Sc₁₈O₄N₁₃H (space group P4/mmm) | r²SCAN | bulk modulus K 198 GPa
ZnCdMg₂Se₄ (space group P4̄m2) | r²SCAN | lowest ω_opt(Γ) (< 0 if imaginary) 43.68 1/cm | one-third of the trace of the high-frequency dielectric tensor 5.210 | zero-frequency electronic refractive index (directional average) 2.283 | signed birefringence (n_ε − n_ω) -0.019
TcNb₂Zr(013) surface (space group Immm) | r²SCAN | work function φ 3.67 eV
Ni₅PtPd₄ (space group C2/m) | BEEF-vdW | net magnetization 0.53 μB/atom
ferroelectric orthorhombic hafnium oxide, W substituting for Hf (W_Hf) | DD-RSH-CAM (remark: further charges may be stable) | emission linewidth at 300 K for hole capture by the 0 charge state 0.69 eV
rutile SnO2 (space group P42/mnm) | r²SCAN | atomic volume 12.1 Å³ per atom; vs expt.: volume 11.97 Å³/atom (diffraction)
MgY₄ (space group I4/mmm) | r²SCAN | G-modulus 24.1 GPa | Young's modulus 60.4 GPa | Poisson's coefficient ν 0.25 | mass per unit volume 4.05 g/cm3 | bulk modulus of elasticity 40.6 GPa | elastic anisotropy (universal index) 2.3
W(110) [Im3̄m]/Co₂FeAl(110) [Fm3̄m] interface | r2SCAN+rVV10 | interfacial work of separation 5.37 J/m² | shortest interatomic distance across the interface 2.49 Å | contact potential difference Φ(W) − Φ(Co₂FeAl) -0.0694 eV
paraelectric antimony sulfoiodide (space group Pnma) | r2SCAN+rVV10 | largest linear electro-optic coefficient 0.00 pm/V | largest EO figure of merit n³r 0.00 pm/V | maximum electro-optic figure of merit n³r/ε (ε along the field) 0.00 pm/V
HfCa₂O₄ (space group Pbam) | r²SCAN | m_h* (Fröhlich model) 3.2 m0 | Fröhlich effective mass for electrons 0.75 m0
FeRh₂Si (space group P4/mmm) | r²SCAN | mean interband ε″ (800–2500 nm) 18
PtKO₆I (space group P312) | GGA-PBEsol | lowest ω_opt(Γ) (< 0 if imaginary) 102.4 1/cm | one-third of the trace of the high-frequency dielectric tensor 4.255 | zero-frequency electronic refractive index (directional average) 2.063 | signed birefringence (n_ε − n_ω) -0.673
Bi2WO6 (space group Cmc21), electrons | HSE06 + spin-orbit coupling | Seebeck coefficient at 600 K and a carrier concentration of 1e+18 cm⁻³ -598 μV K⁻¹ | Seebeck coefficient at 600 K and a carrier concentration of 1e+19 cm⁻³ -400 μV K⁻¹ | Seebeck coefficient at 600 K and a carrier concentration of 1e+20 cm⁻³ -205 μV K⁻¹ | Seebeck coefficient at 600 K and a carrier concentration of 1e+21 cm⁻³ -58 μV K⁻¹
Al₅CuPd₄ (space group P4/mmm) | r²SCAN | density of states at the Fermi energy 0.25 per eV per atom
wolframite-type scandium niobate, Sc vacancy (V_Sc), in the growth regime where the defect forms most readily | r2SCAN with HSE06 band edges (remark: further charges may be stable) | defect formation energy of the +2 charge state for E_F at the valence band edge 2.41 eV | defect formation energy of the +1 charge state for E_F at the valence band edge 3.98 eV | defect formation energy of the 0 charge state for E_F at the valence band edge 5.73 eV | defect formation energy of the -1 charge state for E_F at the valence band edge 7.67 eV | defect formation energy of the -3 charge state for E_F at the valence band edge 10.37 eV
Na24Er7InBr48 (space group P-1) | r2SCAN+rVV10 | mass per unit volume 4.17 g/cm3 | decomposition energy (negative if stable) 9 meV atom⁻¹